## Ac₂SbH₃ in No. 12
r²SCAN results
theoretical minimum direct energy gap: 1.36 eV
theoretical SOC-corrected band gap: 1.14 eV

## Y₂HfS₅ in No. 62
HSE results
theoretical minimum direct energy gap: 2.03 eV

## KTi(SO4)2·H2O in P21/m
r2SCAN+U results
theoretical minimum direct energy gap: 2.11 eV

## Cu₂CdGeTe₃Se in No. 8
r2SCAN+rVV10 results
theoretical minimum direct energy gap: 0.17 eV
theoretical SOC-corrected band gap: 0.00 eV

## cadmium thioindate in No. 227, r²SCAN-relaxed geometry
r2SCAN0 results
theoretical minimum direct energy gap: 3.36 eV
expt.: smallest direct gap 2.47 eV (300 K, photovoltaic effect)

## Fr₂TeS₂ in No. 36
HSE results
theoretical minimum direct energy gap: 2.14 eV
theoretical SOC-corrected band gap: 2.07 eV
theoretical direct band gap with SOC: 2.10 eV

## Cs2SiSb2 in Ibam
HSE results
theoretical minimum direct energy gap: 1.60 eV

## C₁₂H₂₅NO₁₃ in No. 1
HSE results
theoretical minimum direct energy gap: 6.35 eV
theoretical SOC-corrected band gap: 6.32 eV

## C12H22O6Zn in P-1
HSE results
theoretical minimum direct energy gap: 4.35 eV
theoretical SOC-corrected band gap: 4.26 eV

## MgMn₃I₈ in No. 166
HSE results
theoretical minimum direct energy gap: 3.39 eV
theoretical SOC-corrected band gap: 3.11 eV

## Cs₂KMgF₆ in No. 225
HSE results
theoretical minimum direct energy gap: 0.64 eV

## BaNd2ZnO5 in I4/mcm
revPBE results
remark: 4f levels left out
theoretical minimum direct energy gap: 3.28 eV

## Cs3BP2 in C2/c
HSE results
theoretical minimum direct energy gap: 2.51 eV

## Li₃Ce₂YSe₆ in No. 12
HSE results
theoretical minimum direct energy gap: 2.92 eV

## Cu₂PdO₄ in No. 2
r²SCAN results
theoretical minimum direct energy gap: 0.46 eV

## C₁₀H₁₀O₆ in No. 15
HSE results
theoretical minimum direct energy gap: 3.02 eV
theoretical SOC-corrected band gap: 3.02 eV

## LaPS in Pnma
HSE results
theoretical minimum direct energy gap: 1.29 eV
mass per unit volume: 4.86 g/cm3
energy relative to competing phases: -66 meV atom⁻¹

## BaMgNiF6 in P-31c
HSE results
theoretical minimum direct energy gap: 6.57 eV

## Ba5Ga2Se8 in Cmce
HSE results
theoretical minimum direct energy gap: 2.86 eV
theoretical SOC-corrected band gap: 2.75 eV

## sodium tetrafluoroaurate(III) in No. 140
HSE results
theoretical minimum direct energy gap: 4.24 eV
theoretical SOC-corrected band gap: 4.22 eV
theoretical direct band gap with SOC: 4.22 eV

## sulvanite (Cu₃VS₄)
HSEsol results
theoretical minimum direct energy gap: 2.41 eV

## NiMnO₃ in No. 161
r²SCAN results
theoretical minimum direct energy gap: 1.00 eV
expt.: NiMnO3 (rhombohedral, R-3): band gap 2.2 eV (nanostructure, UV-visible absorption)

## C₁₆H₁₂N₂O₅Pb in No. 15
HSE results
theoretical minimum direct energy gap: 3.28 eV
theoretical SOC-corrected band gap: 3.17 eV
theoretical direct band gap with SOC: 3.25 eV

## In2CrF5 in P-1
HSE results
theoretical minimum direct energy gap: 1.62 eV